WSe₂ (tungsten diselenide) in P6̄m2, no. 187 by r2SCAN+rVV10 -> mean atomic volume 21.3 A^3/atom [experiment: WSe2 (P63/mmc): volume 20.15 Å³/atom (diffraction)]
Ag2MgGaTe4 in I-4 by r2SCAN+rVV10 -> abs. cross section per particle volume (small sphere in water, 400–700 nm) 6.3 μm²/μm³, abs. cross section per particle volume (small sphere in water, 700–1350 nm) 12 μm²/μm³
Rb2AcPuTe4 in P2/m by HSE06 hybrid DFT -> theoretical VBM–CBM gap 2.20 eV
K3Fe2Se4 in Pnma by r2SCAN+rVV10 -> formation energy relative to the convex hull 0.0 meV per atom, cohesive energy 3.62 eV atom⁻¹, theoretical density 3.67 g/cm³
Cm2Cu2I in P-6m2 by r2SCAN+rVV10 -> plasma energy ħω_p 2.43 eV, RMS Fermi velocity 3.58 ×10⁵ m/s, bulk resistivity × electron mean free path 32.1 ×10⁻¹⁶ Ω m², minimum unscreened plasma frequency 0.50 eV, Drude plasma energy (maximum over directions) 2.96 eV, ρ0λ along the best axis 21.9 ×10⁻¹⁶ Ω m²
AgNiI₄ in C2, no. 5, sheared by +4.5% between the [010] and [100] axes by HSE06 hybrid DFT -> theoretical VBM–CBM gap 0.76 eV
Ni₆ZnIn in P4/mmm, no. 123 by r2SCAN meta-GGA -> mean atomic volume 11.8 A^3/atom
I41md TaP(001) on Pnma Cr3C(001) by r2SCAN+rVV10 -> shortest nearest-neighbour distance across the interface 2.39 Å, contact potential 0.0538 eV